Simulation summary

According to r2SCAN, monoclinic HfO2 (under 2 GPa pressure) has a frequency of the lowest Γ-point optical mode (negative values denote imaginary frequencies) of 123.4 cm⁻¹, a mean linear thermal expansivity at room temperature of 5.336 10⁻⁶/K, a Grüneisen γ(300 K) of 1.113, an isobaric heat capacity C_p at room temperature of 55.98 J/(mol K) and a S_298.15 of 53.52 J/(mol K). In experiments on HfO2 (P21/c) at ambient pressure, the heat capacity is 60.3 J/(mol K) (298.15 K, evaluated compilation). In experiments on HfO2 (monoclinic, P21/c) at ambient pressure, the linear thermal expansion coefficient is 6.5 10⁻⁶/K (273 to 673 K) and the standard entropy is 59.4 J/(mol K) (298 K). According to r2SCAN, NbAl10 (space group Fd-3m) has an E_above_hull of 74 meV atom⁻¹, an E_coh of 3.95 eV/atom, an electronic density of states at the Fermi level N(E_F) of 0.42 per eV per atom, a γ_band of 10.8 mJ/(mol K²) and a volumetric mass density of 3.10 g/cm³. At the r2SCAN level, Ge11Si18As3 (space group P1) shows an E_above_hull of 87 meV atom⁻¹, an E_coh of 4.17 eV/atom, an electronic density of states at the Fermi level N(E_F) of 0.22 per eV per atom, a γ_band of 16.3 mJ/(mol K²) and a volumetric mass density of 3.71 g/cm³. According to r2SCAN, Pd2BiSb (space group Pbcm) has an E_above_hull of 0.0 meV atom⁻¹, an E_coh of 3.63 eV/atom, an electronic density of states at the Fermi level N(E_F) of 0.43 per eV per atom, a γ_band of 4.04 mJ/(mol K²), a volumetric mass density of 10.43 g/cm³ and a formation enthalpy with spin-orbit coupling of -0.341 eV/atom.